Simulation summary

Compound  Space group  System  Method  Remark  Result  measured
Pd₅Ag₂Bi₂  C2/m  -  r2SCAN  -  colour CIELAB (L*) 81; colour CIELAB (a*) 0.00; colour CIELAB (b*) 3; colour CIELAB (C*) 3  -
MnCoGe  P6₃/mmc  -  r2SCAN  -  density of states within about 0.2 eV of the Fermi level 0.548 states/eV per atom; spin polarisation near the Fermi level -10.67 %; largest spin moment on one atom 3.410 μB  ordered moment 2.4 μB (hexagonal Ni2In-type, for Mn, NMR)
BaCr₂O₄  Pmmn  300 K  r2SCAN+U  -  median speed (heat carriers along the best direction) 3.3 km/s; median lifetime (heat carriers along the best direction) 5.4 ps  -
Na₃B₅O₉·H₂O  Pca2₁  -  r2SCAN  -  electron mass (along c) 0.57 m_e; electron mass (along b) 0.58 m_e; electron mass (along a) 0.61 m_e  -
V₂P₃O₁₀  P2₁/m  -  r2SCAN+U  -  bulk over shear modulus 2.07; longitudinal sound speed 7.75 km/s; transverse sound speed 4.20 km/s; mean sound speed 4.69 km/s; Debye temperature 616 K; minimum lattice thermal conductivity 1.7 W/(m K)  -
BiInO₄  P2₁/c  -  r2SCAN  -  bulk modulus 152 GPa  -
Y2BiTeO8  Cmmm  -  r2SCAN  -  daylight through a 10 nm film 87 %; width of hyperbolic range 1.27 eV; mean interband ε2 from 800 to 2500 nm 0.10  -
In2BiSb  P4mm  -  WC  -  density of states within about 0.4 eV of the Fermi level 0.357 states/eV per atom  -
C₂H₄N₂NiSe₄  P2₁/c  cell parameters taken from C₂H₄N₂NiS₄  rVV10  doubtful  mean electron effective mass 1.56 electron masses  -
Y₂TaCo₂  Immm  +3% (001) biaxial strain  SevenNet-0 (machine-learned potential)  -  volume 20 Å³ per atom  -
cubic SrNiO₃  -  -  r2SCAN+U  -  reflectance (450 nm) 28 %; reflectance (550 nm) 26 %; reflectance (633 nm) 46 %; reflectance (650 nm) 46 %  -
AgCuAl₂Te₄  I4̄2m  -  SCAN  -  volume 28 Å³ per atom  -
RhPtGaAl  P4mm  -  r2SCAN  -  electrons per atom (filled shells, Rh 4d) 8.5; band centre from the Fermi level (filled shells, Rh 4d) -3.26 eV; electrons per atom (filled shells, Pt 5d) 9.0; band centre from the Fermi level (filled shells, Pt 5d) -4.37 eV; electrons per atom (filled shells, Ga 4s) 1.0; band centre from the Fermi level (filled shells, Ga 4s) -8.48 eV  -
Mg₄Au₂Ga  R3̄m  -  r2SCAN  -  volume 19 Å³ per atom  -
Ru(101̄0)/cubic SrZrO₃(100) interface  -  -  r2SCAN+rVV10  -  shortest distance across 2.07 Å; interface dipole 1.49 eV  -
BaFeF₄  Cmc2₁  -  r2SCAN+U  -  rms displacement at 298 K (Ba, a) 0.084 Å; rms displacement at 298 K (Ba, b) 0.132 Å; rms displacement at 298 K (Ba, c) 0.120 Å; rms displacement at 298 K (Fe, a) 0.085 Å; rms displacement at 298 K (Fe, b) 0.091 Å; rms displacement at 298 K (Fe, c) 0.099 Å  -
K₂LaYO₄  P2/m  -  SevenNet-0 (machine-learned potential)  -  lowest optical phonon at the zone centre (negative if imaginary) 84.93 cm⁻¹  -
FeGaF6  R-3  -  r2SCAN+U  -  density 4.12 g/cm³; energy above competing phases 7 meV/atom  -
ZrSnSe2Te2  P-3m1  -  HSE06  -  calculated band gap 0.0 eV  -
wurtz-stannite Cu₂CdSiS₄  -  -  r2SCAN  -  field gradient Vzz (Cu) 1.44 ×10²¹ V/m²; field gradient's asymmetry (Cu) 0.66; quadrupole coupling size (Cu) 7.64 MHz; highest NQR line (Cu) 4.08 MHz; field gradient Vzz (Cd) 3.00 ×10²¹ V/m²; field gradient's asymmetry (Cd) 0.12  -
Hf₁₂TiAl₃  P4/mmm  -  r2SCAN  -  unscreened plasma energy of free electrons 2.54 eV; least unscreened plasma energy over polarisations 2.15 eV; lowest plasmon 17.28 eV; plasmonic quality −ε1/ε2 at 633 nm 0.16; sunlight absorbed by an opaque piece 38 %; daylight through a 10 nm film 20 %  -
CaY₂Ag₃  P4/mmm  -  r2SCAN  -  bulk modulus 58 GPa  -
Ag₂MgGeS₄  I4̄  300 K  r2SCAN  -  frequency below which heat is carried in 100 nm grains (50%) 38 cm-1; frequency below which heat is carried in 100 nm grains (90%) 200 cm-1  -
Bi₂MgO₅  Pbca  O vacancy defect, Wyckoff site 8c, atomic coordinates 0.03, 0.68, 0.69  DD-RSH-CAM  further charges may be stable  transition level above valence band (+2/+1) 1.39 eV; transition level below conduction band (+2/+1) 1.00 eV; transition level above valence band (+1/0) 1.48 eV; transition level below conduction band (+1/0) 0.91 eV  -